We ran r²SCAN+rVV10 on Pr3Ag3Sb4 (I-43d) and found that its volume is 25.7 Å³ per atom. We ran r²SCAN+U on CrTiF6 (I4/mmm) and found that its volume is 15.5 Å³ per atom. We ran LDA on In2Ge (Fm-3m) and found that its volume is 24.9 Å³ per atom. When Cd2MnI6 (P-31m) is calculated with rVV10, the volume is 35.6 Å³ per atom. When Cu3PtNi2 (P3m1) is calculated with EAM (force field), the volume is 11.9 Å³ per atom. When ZrRu4Si2 (Pnma) is calculated with r²SCAN, the volume is 14.3 Å³ per atom. When AgSn2InTe4 (P2/m) (+3% biaxial strain in the (100) plane) is calculated with r²SCAN, the volume is 30.2 Å³ per atom. When C16H13BrO4 (P-1) is calculated with r²SCAN+rVV10, the volume is 9.8 Å³ per atom. When SrYPd2Al4 (Amm2) is calculated with r²SCAN, the volume is 20.6 Å³ per atom. When Au3NbS3Se (R3m) is calculated with PBEsol, the volume is 25.3 Å³ per atom. When β-HfMo2O8 is calculated with r²SCAN, the volume is 12.9 Å³ per atom. We ran PBEsol on NiCN2 (P-6m2) (at 4 GPa) and found that its volume is 8.8 Å³ per atom. Experimentally, NiCN2 (P63/mmc) at ambient pressure has a volume of 9.98 Å³/atom (293 K, diffraction). We ran LDA on ScCu4Cd (F-43m) and found that its volume is 13.5 Å³ per atom. We ran r²SCAN on Ca3IrIn (Fmmm) and found that its volume is 26.7 Å³ per atom. We ran PBEsol on V2RuPt (Pmmm) (2 + 2 superlattice) and found that its volume is 13.5 Å³ per atom. When Eu2Zn2GeSi (P-6m2) is calculated with r²SCAN, the volume is 22.4 Å³ per atom. When CaPdNiP2 (I-4m2) is calculated with WC, the volume is 15.2 Å³ per atom. We ran r²SCAN on WCrMn (Imma) and found that its volume is 12.9 Å³ per atom. We ran r²SCAN on CdHgAs2P2 (C2) (1 + 1 superlattice) and found that its volume is 24.0 Å³ per atom. When CsLiPuCl5 (C2/c) is calculated with r²SCAN+U, the volume is 33.8 Å³ per atom. We ran r²SCAN on Au4GeO4 (P42/n) and found that its volume is 15.7 Å³ per atom. When ScIn2AlN4 (I4/mmm) is calculated with MACE-MPA-0 (machine-learned potential), the volume is 11.6 Å³ per atom. When In3Al2SbS6 (C2/m) is calculated with r²SCAN, the volume is 22.1 Å³ per atom. When MoPt2Se5Te (Cm) is calculated with r²SCAN+rVV10, the volume is 23.2 Å³ per atom. When TiTa3Si2C6 (P3m1) is calculated with PBEsol, the volume is 12.6 Å³ per atom. We ran r²SCAN on a disordered solid solution of YxSc1−xB2 (x = 0.5) (P6/mmm) and found that its volume is 11.1 Å³ per atom. We ran HSE06 on BaSr3N4Cl2 (P1) and found that its volume is 20.9 Å³ per atom. We ran rSCAN on ZnN (F-43m) and found that its volume is 11.5 Å³ per atom. We ran r²SCAN on Sr2IrAu3Ga4 (P-4m2) and found that its volume is 20.5 Å³ per atom. We ran r²SCAN on Sr6Ga3O (Cmc21) and found that its volume is 34.9 Å³ per atom. We ran r²SCAN on Na2MgSi (P63/mmc) and found that its volume is 23.5 Å³ per atom. We ran r²SCAN on AlTaN2 (P63mc) and found that its volume is 10.6 Å³ per atom.